First-principles data

TiIr (space group Cmcm) | r²SCAN | nearest-neighbour Ti–Ir distance 2.63 Å
NaMoO<sub>5</sub>P (space group C2/c) | r²SCAN+U | magnetization M 0.00 μB/atom
CdRbCl<sub>3</sub> (space group Pnma), Rb vacancy defect | r²SCAN+rVV10 with HSE06 band edges (remark: further charges may be stable) | E<sub>ZPL</sub> (electron capture, initial charge 0) 3.51 eV | Franck-Condon shift d<sub>FC</sub> for capture of an electron by a center of charge 0 1.61 eV | mean phonon energy E<sub>ph</sub> for capture of an electron by the 0 charge state 25 meV | S (Huang–Rhys, lower bound) for e⁻ capture at q = 0 64.0 | classical electron capture barrier for charge state 0 0.56 eV | emission peak energy for radiative electron capture in charge state 0 1.90 eV
GaZnCa (space group P-6m2) | r²SCAN | unscreened plasma frequency 5.48 eV | root-mean-square Fermi velocity 7.95 ×10⁵ m/s | ρ·λ 14.1 ×10⁻¹⁶ Ω m² | smallest principal plasma frequency 4.28 eV | ħω_p (max) 7.32 eV | ρ<sub>0λ</sub> along the best axis 8.33 ×10⁻¹⁶ Ω m²
VCuBiO<sub>6</sub> (space group P2<sub>1</sub>/m) | r²SCAN+rVV10 | mean atomic volume 12.7 Å³ per atom
C<sub>7</sub>H<sub>6</sub>BrCl (space group Pna2<sub>1</sub>) | r²SCAN+rVV10 | occupied Cl 3p band centre relative to the VBM -2.70 eV
NiB (space group Cmcm), (110) surface, ending in Ni over B | r²SCAN | outward relaxation of surface Ni atoms relative to the slab center -0.33 Å
In<sub>2</sub>Ni<sub>4</sub>Ti<sub>4</sub>SbAs (space group I-4) | PBEsol | lowest q = 0 optical phonon frequency ν<sub>opt</sub> (minus sign if imaginary) 105.1 1/cm
AgRh<sub>2</sub>Mg<sub>6</sub> (space group P4<sub>2</sub>/mnm) | r²SCAN | Bader volume averaged over Mg sites 6.9 Å3 | Bader volume averaged over Rh sites 43.9 Å3 | Bader volume averaged over Ag sites 26.8 Å3
ordered In<sub>0.5</sub>Ga<sub>0.5</sub>Sb (space group Pm), Si dopant on a Sb site (site 5 of 6), 1 out of 12 | HSE06 (remark: doubtful: it includes the strain energy of another functional's geometry) | ΔE<sub>sub</sub> 1.15 eV
InNi<sub>2</sub>Pd (space group P4/mmm), (001)-plane biaxial strain: -1% | PBEsol+DMFT | largest screened d-shell local moment in the paramagnetic phase 0.313 μB | maximum equal-time d-shell moment 1.008 μB | m*/m<sub>band</sub> 2.210
Sn<sub>12</sub>Pd<sub>4</sub>La (space group Im-3) | r²SCAN | main component V<sub>zz</sub> of the EFG tensor at La 0.00 ×10²¹ V/m² | main component V<sub>zz</sub> of the EFG tensor at Pd 1.85 ×10²¹ V/m² | electric field gradient asymmetry η at the palladium nucleus 0.00 | absolute value of the nuclear quadrupole coupling constant of palladium 29.5 MHz | highest nuclear quadrupole resonance frequency of palladium 8.85 MHz | main component V<sub>zz</sub> of the EFG tensor at Sn 9.96 ×10²¹ V/m²
InNiCoSb (space group Pmma), neutral B in an interstitial position, 32-atom cell, μ<sub>i</sub> = μ<sub>i</sub>(pure element) | PBEsol | formation energy E<sub>f</sub> 0.81 eV
rock salt PbSe (space group Fm-3m), electron carriers | HSE06 + spin-orbit coupling | Seebeck coefficient (1e+18 cm⁻³ doping, 300 K) -244 μV K⁻¹ | Seebeck coefficient (1e+19 cm⁻³ doping, 300 K) -110 μV K⁻¹ | Seebeck coefficient (1e+20 cm⁻³ doping, 300 K) -46 μV K⁻¹
La2MoN3 (space group Immm), partner: MgO(001), face: (0 1 0) | a learned potential, on a structure that it relaxed and DFT didn't | W<sub>ad</sub> on MgO(001) (MLIP energies and relaxed geometry, no DFT relaxation) 0.89 J m⁻² | wetting ratio with the (001) surface of MgO predicted by a machine-learning force field on a geometry optimised by that force field and not by DFT 0.25 | interfacial energy with MgO(001) from a machine-learning potential (structure relaxed with the potential, not DFT) 2.04 J m⁻²
Ta<sub>2</sub>TiGe<sub>6</sub> (space group C222) | r²SCAN | DOS(E<sub>F</sub>) (with SOC) 0.23 per eV per atom
2H-SiC (space group P63mc), +1.2% uniaxial strain along [1-100] | SevenNet-l3i5 (machine-learned potential) | mean atomic volume 10.6 Å³ per atom [experimental value: unstrained SiC (P63mc): volume 10.34 Å³/atom (diffraction)]
Zn<sub>3</sub>Pd<sub>2</sub>Zr<sub>2</sub> (space group C2/m) | r²SCAN | unscreened plasma frequency 3.73 eV | root-mean-square Fermi velocity 3.96 ×10⁵ m/s | ρ·λ 15.9 ×10⁻¹⁶ Ω m² | smallest principal plasma frequency 3.22 eV | ħω_p (max) 4.25 eV | ρ<sub>0λ</sub> along the best axis 13.6 ×10⁻¹⁶ Ω m²
ZrGaSbO<sub>6</sub> (space group P4<sub>2</sub>nm), temp. 600 K | r²SCAN | median phonon MFP for thermal transport 14 nm | median v<sub>g</sub> of heat-carrying phonons 3.7 km s⁻¹ | median phonon lifetime (heat-carrying modes) 3.5 ps
tetragonal perovskite HfSrO<sub>3</sub>, Ce dopant on a Sr site | r²SCAN with HSE06 band edges (remark: The perfect crystal gains by a distortion that a defect or a carrier set off in another calculation, so it is probably unstable at 0 K, and these numbers are for the undistorted form) | E<sub>ZPL</sub> (electron capture, initial charge +2) 3.47 eV | Franck-Condon shift d<sub>FC</sub> for capture of an electron by a center of charge +2 0.89 eV | mean phonon energy E<sub>ph</sub> for capture of an electron by the +2 charge state 63 meV | classical electron capture barrier for charge state +2 1.88 eV | emission peak energy for radiative electron capture in charge state +2 2.58 eV | PL band width W(300 K) for electron capture by the +2 state 0.61 eV
TlPO<sub>4</sub> (space group Cmcm) | GLLB-SC | calculated band gap E<sub>g</sub> 2.56 eV
Ta<sub>4</sub>Ba<sub>5</sub>O<sub>15</sub> (space group P-3m1), F dopant on an O site, 6i site at (0.16, 0.84, 0.39) | r²SCAN with HSE06 band edges (remark: further charges may be stable) | E(0/+) - E<sub>VBM</sub> 4.14 eV | E<sub>CBM</sub> - E(0/+) 0.39 eV
Hg2As3Br (space group C2/c) | HSE06 + spin-orbit coupling | S<sub>undoped</sub>(900 K) with DOS scattering -655 μV K⁻¹
brownmillerite In<sub>2</sub>Sr<sub>2</sub>O<sub>5</sub> (space group Ima2), antisite In on the Sr sublattice | r²SCAN with HSE06 band edges | E(0/+) - E<sub>VBM</sub> 2.28 eV | E<sub>CBM</sub> - E(0/+) 0.03 eV